DFT results

Within HSE06 hybrid DFT, orthorhombic Ga₂La₂O₂Se₃S in Pmc2₁, No. 26 is found to have an E_form of -1.98 eV atom⁻¹. Within AM05, tetragonal SrS₃ (strontium trisulfide) in P-42₁m, No. 113 is found to have an E_form of -1.21 eV atom⁻¹. Within r2SCAN+U, monoclinic Mo₂TiBa₃O₉ in C2, No. 5 is found to have an E_form of -2.90 eV atom⁻¹. monoclinic MnCu₂BaCl₈ in C2/m, No. 12 was studied in r2SCAN+U+rVV10, where its E_form equals -1.42 eV atom⁻¹. rhombohedral U₃Tl₂NaSe₈ in R3m, No. 160 was studied in r2SCAN+rVV10, where its E_form equals -1.19 eV atom⁻¹. tetragonal IrTiInO₆ in P4₂nm, No. 102 was studied in r2SCAN meta-GGA, where its E_form equals -1.88 eV atom⁻¹. Within r2SCAN meta-GGA, tetragonal SnRh₄HfMg₂ in P4/mmm, No. 123 is found to have an E_form of -0.81 eV atom⁻¹. orthorhombic NiYCaS₃ in Cmcm, No. 63 was studied in r2SCAN meta-GGA, where its E_form equals -1.83 eV atom⁻¹. Within r2SCAN meta-GGA, orthorhombic UHgPb₂O₈ in Pmmm, No. 47 is found to have an E_form of -1.58 eV atom⁻¹. triclinic CrB₂O₆ in P-1, No. 2 was studied in r2SCAN meta-GGA, where its E_form equals -2.10 eV atom⁻¹. perovskite erbium orthoferrite was studied in DFT (PBE), where its E_form equals -2.44 eV atom⁻¹. In the lab, it shows a formation enthalpy of -1397 kJ/mol (compiled experimental thermochemistry). Cs4Rb2BiSb in P-6m2 was studied in r2SCAN+rVV10, where its E_form equals -0.54 eV atom⁻¹. Within r2SCAN meta-GGA, orthorhombic KGeON in Pca2₁, No. 29 is found to have an E_form of -1.17 eV atom⁻¹. cubic YbO (ytterbium monoxide) in Fm-3m, No. 225 was studied in r2SCAN meta-GGA, where its E_form equals -3.18 eV atom⁻¹. Within r2SCAN meta-GGA, tetragonal NiPt₂CoFe₂ in P4mm, No. 99 is found to have an E_form of -0.18 eV atom⁻¹. Within r2SCAN meta-GGA, monoclinic ZrNpCe₂N₆ in P2₁/c, No. 14 is found to have an E_form of -1.56 eV atom⁻¹.